Calculations on interstitial N in monoclinic HfO2 (space group P21/c) with PBE0 (remark: N_i(-3) can rearrange into a lower defect; the host may rearrange around N_i(-3); N_i can rearrange into a lower defect) yield a charge-state transition level (1−/3−) referenced to the VBM of 4.15 eV.
With HSE, we obtain for BaSrAlRuO6 (space group F-43m, no. 216) a calculated minimum direct energy gap of 2.15 eV, a D_calc of 6.35 g/cm³ and an energy relative to competing phases of 41 meV per atom.
Calculations on Nb2Pd9Sb (space group P4/mmm) with r²SCAN yield a bare intraband plasma frequency ħω_p of 2.61 eV, a smallest principal value of unscreened ħω_p of 1.87 eV, a first (lowest) plasmon energy of 20.57 eV, an absorptance averaged over the solar spectrum in the opaque limit of 39 %, a fraction of daylight transmitted by a 10-nm-thick film of 14 % and a spectral width of the hyperbolic regime of 0.00 eV.
Calculations on BiScSb2S6 (space group R3m, no. 160) with M08-HX yield a calculated min. direct gap of 3.352 eV.
Calculations on Cd3ZnS4 (space group I-42m) with HSE yield a volume of 24.0 Å³ per atom.
Calculations on Cu8Ir(BC2N2)(BC4N4)7(CN)N (space group P1) with r²SCAN yield a formation energy of 0.26 eV atom⁻¹.
With HSE, we obtain for Sn hopping between interstitial positions in diamond-cubic Si (q = 0) (remark: In r2SCAN a form with the displaced host atom further from the guest, or the host further rearranged, lies up to 0.1 eV below the lowest compact form) a 3D migration energy barrier Em of 0.68 eV.
Calculations on W2RuNi (space group P4/mmm, no. 123) with HSE yield a formation energy of 0.05 eV atom⁻¹.
Calculations on RuAsTe (space group P21/c, no. 14) with r²SCAN yield a B/G ratio of 1.48, a speed of longitudinal sound waves of 5.43 km/s, a shear-wave speed cs of 3.24 km/s, an average elastic wave velocity vm of 3.59 km/s, a Debye characteristic temperature of 394 K and a glass limit of κ_lat of 0.90 W m-1 K-1.
With r2SCAN+rVV10, we obtain for Cs2HgBr4 (space group P21/c, no. 14) (remark: has imaginary modes) a maximum phonon wavenumber of 183 1/cm and a maximum ωLO(Γ) of 183 1/cm.
With HSE, we obtain for the (110) surface plane of CaGa4O7 (space group C2/c, no. 15) (outermost layer O, subsurface Ga and O, from the bulk band edges) an E_vac − E_CBM of 3.20 eV.
With r2SCAN+rVV10, we obtain for perovskite YScO3(001) with a tetragonal BaTiO3(110) overlayer an ideal work of separation of 2.72 J/m², a minimum distance across the interface d_min of 2.05 angstrom and an interface dipole barrier of -0.25 eV.
With GGA-PBEsol, we obtain for ordered Sn0.3Si0.7 (space group I-4m2, no. 119) (+3% uniaxial strain parallel to [110]) a strain energy per atom of 5.703 meV per atom and a uniaxial stress (tension positive) of 2.619 GPa.
Calculations on PdSe2 (space group Cmce) with r2SCAN+rVV10 (remark: elastically unstable) yield an elastic stiffness C44 of -5.6 GPa, an elastic stiffness C55 of 21.6 GPa and an elastic stiffness C66 of 34.2 GPa.
Calculations on NbS2 (space group P63/mmc, no. 194) with HSE yield a calculated monolayer bandgap Eg of 0.69 eV.
Calculations on CrVMo2O6 (space group R3, no. 146) (T = 600 K) with r2SCAN+U yield a lattice component of thermal conductivity (κl) of 11 W m-1 K-1, an isotope-pure lattice thermal conductivity (LTC) of 11 W m-1 K-1, a lattice contribution to the thermal conductivity with 100 nm grains of 7.4 W m-1 K-1, a lattice contribution to the thermal diffusivity of 3.2 mm²/s, a volumetric specific heat at constant volume of 3.49 MJ/(m³ K) and an anharmonic phonon linewidth as a percentage of phonon frequency (weighted by heat capacity) of 1.8.
With r²SCAN, we obtain for the (132) surface plane of LiMg2GeP3 (space group Cc, no. 9) an E_surf of 0.72 J/m².
With r²SCAN, we obtain for RbIn(SeO3)2 (space group Pnma, no. 62) a B/G ratio of 1.73, a speed of longitudinal sound waves of 3.79 km/s, a shear-wave speed cs of 2.16 km/s, an average elastic wave velocity vm of 2.40 km/s, a Debye characteristic temperature of 277 K and a glass limit of κ_lat of 0.68 W m-1 K-1.
Calculations on the (10-10) surface of SrCaVF6 (space group P-31c) (ending in Ca (out of CaVF2) over 2 F, VF2 (out of CaVF2) and 2 F) with r2SCAN+U yield an outward shift δz of outer Ca atoms with respect to mid-slab of -0.20 angstrom.
With AFQMC, we obtain for Ca2H3Cl (space group P-3m1, no. 164) an atomization energy per atom of 3.169 eV atom⁻¹.
Calculations on YCo2Cu3 (space group Pmma, no. 51) (double counting: fixed, bands: r2scan, kelvin: 600) with r2SCAN+DMFT at 600 K with a fixed double counting, paramagnetic yield a DMFT bandgap Eg in the PM phase of 0.0 eV, a DMFT long-time local moment along one axis in the paramagnetic state, maximum over sites of 0.53 μ_B and a maximum root-mean-square z component of the instantaneous local moment in DMFT of 1.45 μ_B.
Calculations on interstitial H in Bi3In5S12 (space group C2/m, no. 12) (at the defect's most favorable μ limit) with r2SCAN with HSE06 band edges (remark: further charges may be stable) yield an energy of defect formation with the Fermi level at the gap centre of 0.33 eV.
With r2SCAN+rVV10, we obtain for RbTlGeSeS2 (space group C2/m, no. 12) a ΔE(VB1–VB2) of 0.08 eV.
Calculations on SrPdBi (space group P-6m2, no. 187) with r2SCAN+rVV10 yield a resistivity–mean free path product along the worst axis of 20.0 ×10⁻¹⁶ Ω m².
With r2SCAN+rVV10, we obtain for Pb4GeS5 (space group I4) an average Pb Bader charge of 1.05 e, an average Ge Bader charge of 0.87 e and an average S Bader charge of -1.02 e.
Calculations on YTi2Si4 (space group Immm) with r²SCAN yield a modulus of rigidity of 73.9 GPa, a Young modulus of 185 GPa, a Poisson's ratio of 0.25, a D_calc of 4.26 g/cm³, a bulk modulus under hydrostatic loading of 122 GPa and a universal anisotropy of 0.34.
With r2SCAN+D4, we obtain for Pt2Bi3Te (space group P-3m1, no. 164) a volume of 26.6 Å³ per atom.
With rSCAN, we obtain for TeO3 (space group R-3c) a calculated band gap of 1.93 eV. Experiment gives it a band gap of 3.25 eV (VF3-type rhombohedral (phase I, beta-TeO3), powder).
Calculations on Y3GaC (space group Pm-3m, no. 221) with r2SCAN with spin–orbit coupling (remark: The undoped crystal's own electrons and holes change the coefficient by 10 μV/K or more up to 10²⁰ per cm³ at 300 K, up to 10²⁰ at 600 K and up to 10²¹ at 900 K, and the second set's often at heavier doping and lower temperature too. Those values, of which some even have their sign reversed, hang on the overlap, and on giving electrons and holes the same relaxation time. r2SCAN can close a real gap. HSE06 gives these bands no gap) yield an intrinsic electrical conductivity divided by the relaxation time at 300 K of 8.3 ×10¹⁸ per Ω m s, an intrinsic electrical conductivity divided by the relaxation time at 600 K of 12 ×10¹⁸ per Ω m s and an intrinsic electrical conductivity divided by the relaxation time at 900 K of 18 ×10¹⁸ per Ω m s.
Calculations on TlAlThS4 (space group P21/m, no. 11) with r2SCAN+rVV10 yield an electron effective mass for density of states calculations of 1.9 m_0, an effective conduction band density of states (300 K) of 6.4e+19 per cm³, an energy offset of the second conduction band from the first of 0.19 eV, an effective mass of holes of 0.76 m_0, a density of states effective mass of holes of 1.6 m_0 and an effective density of states for holes at T = 300 K of 4.9e+19 per cm³.
With r2SCAN+rVV10, we obtain for GaSiTe3 (space group P-31m) (at 300 K) an a-axis lattice thermal conductivity of a single 100 nm grain of 1.2 W m-1 K-1, a κL along b in a single 100 nm grain of 1.2 W m-1 K-1 and a lattice thermal conductivity along the c axis within a single 100 nm grain of 0.39 W m-1 K-1.
With r2SCAN+rVV10, we obtain for BaAg2RuCl8 (space group P-1) a volume of 24.0 Å³ per atom.